Simulation summary

HSE06 gives YTh2TaO8 (P2/c, monoclinic) a cell volume per atom of 14 Å³ per atom.

r2SCAN predicts that Cs2Cr3ZrO12 (R32) has a density ρ of 3.70 g/cm3 and an atomisation energy per atom of 5.11 eV/atom.

PBE0 predicts that AlN has a calculated VBM–CBM gap of 6.3 eV. In experiments on it, the band gap is 6.2 eV (2H, 300 K).

a hybrid's calculation of manganese's light (HSE06 ΔSCF on r2SCAN+U's structure, scaled to measurement) predicts that Cs3Mg(PH2)2(PO4) (P-1, triclinic) (ion: Mn2+) has a Mn²⁺ emission energy of 2.39 eV.

vdW-DF2 predicts that a 2D sheet of 1T-HfS2 (3 layers) has a cleavage energy Ecl of 0.3 J m-2.

r2SCAN+rVV10 predicts that the (001) surface of Zr3Hg2H4 (I4/mmm) has a surface energy σ of 1.1 J m-2.

PBE gives K2Pb2O3 (I213, cubic) a net magnetization of 0.0 μB per atom.

r2SCAN+U predicts that BaFeO3 (P63mc, hexagonal) has a density ρ of 6.11 g/cm3 and a signed distance to the hull of all other phases (positive above) of 19 meV atom⁻¹. In the lab, BaFeO3 (perovskite type) shows a density of 6.303 g/cm³ (X-ray cell volume).

r2SCAN+rVV10 predicts that HoO(OH) (R3m, rhombohedral) has an enthalpy of formation of -2.8 eV/atom.

r2SCAN predicts that CaCu (Cmcm, orthorhombic) has a phonon-limited electrical resistivity at 300 K in the lowest-resistivity direction of 5.83 μΩ cm, a ratio of the largest to the smallest principal resistivity of 2.75, a phonon-limited resistivity at 77 K from the Ziman formula (r2SCAN) of 1.71 μΩ cm, a phonon-limited temperature coefficient of resistivity α (r2SCAN, 300 K) of 0.35 % per K, a r2SCAN Drude scattering time τ at 300 K of 20.9 fs and a r2SCAN plasma frequency of 4.99 eV.

TPSS predicts that Hf3TaC4 (Pm-3m, cubic) (remark: doubtful: it includes the strain energy of another functional's geometry) has a ΔH_mix relative to TaC (Fm-3m) and HfC (Fm-3m) of -23.20 meV atom⁻¹.

PBE predicts that fluorite-type AuGa2 (+1.5% uniaxial strain along [001]) has a cell volume per atom of 20 Å³ per atom. Experiment gives unstrained AuGa2 (Fm-3m) a volume of 18.57 Å³/atom (diffraction).

r2SCAN predicts that KVN2 (I-42d, tetragonal) has a cell volume per atom of 16 Å³ per atom.

PBEsol predicts that LaCu2 (P6/mmm) (at 10 GPa) has a lowest zone-centre optic mode frequency (negative when imaginary) of 129.8 1/cm.

bond-order (force field) predicts that ZnTe (F-43m) has a cell volume per atom of 27 Å³ per atom. As measured, it has a volume of 28.22 Å³/atom (diffraction).

r2SCAN gives SrCrF4 (I4/mcm) a density ρ of 4.07 g/cm3, a signed distance to the hull of all other phases (positive above) of 14 meV atom⁻¹ and an atomisation energy per atom of 4.97 eV/atom. Experimentally, SrCrF4 (I-4c2) has a density of 4.11 g/cm³ (direct density measurement).